DFT results

| formula | symmetry | system | lab value | method | result |
|---|---|---|---|---|---|
| ZrNbMn3Al | P63mc | double counting: fixed, bands: r2scan, kelvin: 600 | - | r2SCAN+DMFT at 600 K with a fixed double counting, paramagnetic | DMFT spectral gap in the paramagnetic state 0.0 eV; largest screened local moment along one axis from paramagnetic DMFT 0.97 μB; largest equal-time local moment ⟨m_z²⟩^(1/2) from dynamical mean-field theory (DMFT) 2.28 μB |
| Nb5Fe4Pd intermetallic | C2/m, No. 12 | double counting: fixed, bands: r2scan, kelvin: 600 | - | r2SCAN+DMFT at 600 K with a fixed double counting, paramagnetic | DMFT spectral gap in the paramagnetic state 0.0 eV; largest screened local moment along one axis from paramagnetic DMFT 0.84 μB; largest equal-time local moment ⟨m_z²⟩^(1/2) from dynamical mean-field theory (DMFT) 2.00 μB |
| CuNiO3 (copper nickel oxide) | R-3, No. 148 | double counting: following, bands: r2scan, kelvin: 600 | - | r2SCAN+DMFT at 600 K with no U on the anions, paramagnetic | DMFT spectral gap in the paramagnetic state 0.0 eV; largest screened local moment along one axis from paramagnetic DMFT 0.07 μB; largest equal-time local moment ⟨m_z²⟩^(1/2) from dynamical mean-field theory (DMFT) 1.23 μB |
| LiVCoGe (lithium vanadium cobalt germanide) | F-43m, No. 216 | j: 0.3, double counting: fixed, bands: pbesol, kelvin: 600 | - | PBEsol+DMFT at 600 K with J = 0.3 eV and a fixed double counting, paramagnetic | DMFT spectral gap in the paramagnetic state 0.0 eV; DMFT mass enhancement 1.42; DMFT Sommerfeld coefficient C_el/T per formula unit 27.5 mJ/(mol K²); largest screened local moment along one axis from paramagnetic DMFT 0.58 μB; largest equal-time local moment ⟨m_z²⟩^(1/2) from dynamical mean-field theory (DMFT) 1.77 μB |
| Fe4La2Ge3Si | Amm2, No. 38 | double counting: fixed, bands: pbesol, kelvin: 600 | - | PBEsol+DMFT at 600 K with a fixed double counting, paramagnetic | DMFT spectral gap in the paramagnetic state 0.0 eV; DMFT mass enhancement 3.04; DMFT Sommerfeld coefficient C_el/T per formula unit 99.4 mJ/(mol K²); largest screened local moment along one axis from paramagnetic DMFT 1.53 μB; largest equal-time local moment ⟨m_z²⟩^(1/2) from dynamical mean-field theory (DMFT) 2.24 μB |
| Ti8Co2CuC8 (titanium cobalt copper carbide) | Cmme, No. 67 | - | - | PBEsol+DMFT at 600 K with a fixed double counting, paramagnetic | DMFT spectral gap in the paramagnetic state 0.0 eV; DMFT mass enhancement 2.03; DMFT Sommerfeld coefficient C_el/T per formula unit 66.7 mJ/(mol K²); largest equal-time local moment ⟨m_z²⟩^(1/2) from dynamical mean-field theory (DMFT) 1.59 μB; largest screened local moment along one axis from paramagnetic DMFT 0.80 μB |
| Al6FeCrZrHf3 | P3m1, No. 156 | double counting: fixed, bands: pbesol, kelvin: 600 | - | PBEsol+DMFT at 600 K with a fixed double counting, paramagnetic | DMFT spectral gap in the paramagnetic state 0.0 eV; DMFT mass enhancement 2.24; DMFT Sommerfeld coefficient C_el/T per formula unit 44.8 mJ/(mol K²); long-time local moment from DMFT 1.90 μB; instantaneous on-site magnetic moment m_inst (DMFT) 2.76 μB |
| Co3Ni intermetallic | I4/mmm, No. 139 | double counting: fixed, bands: r2scan, kelvin: 600 | - | r2SCAN+DMFT at 600 K with a fixed double counting, paramagnetic | DMFT spectral gap in the paramagnetic state 0.0 eV |
| Zr2Ta2Mn3 intermetallic | P6/mmm, No. 191 | j: 0.95, double counting: fixed, kelvin: 600 | - | r2SCAN+DMFT at 600 K with J = 0.95 eV and a fixed double counting, paramagnetic | DMFT spectral gap in the paramagnetic state 0.0 eV; largest screened local moment along one axis from paramagnetic DMFT 1.87 μB; largest equal-time local moment ⟨m_z²⟩^(1/2) from dynamical mean-field theory (DMFT) 2.80 μB |
| FeNi3Si2 (iron nickel silicide) | Pmc2_1, No. 26 | double counting: fixed, bands: r2scan, kelvin: 600 | - | r2SCAN+DMFT at 600 K with a fixed double counting, paramagnetic | DMFT spectral gap in the paramagnetic state 0.0 eV; largest screened local moment along one axis from paramagnetic DMFT 0.61 μB; largest equal-time local moment ⟨m_z²⟩^(1/2) from dynamical mean-field theory (DMFT) 1.78 μB |
| MnGe | P213 | - | band gap 0 eV (a metal, no gap) | PBEsol+DMFT at 600 K with a fixed double counting, paramagnetic | DMFT spectral gap in the paramagnetic state 0.0 eV; largest equal-time local moment ⟨m_z²⟩^(1/2) from dynamical mean-field theory (DMFT) 2.79 μB; largest screened local moment along one axis from paramagnetic DMFT 2.20 μB |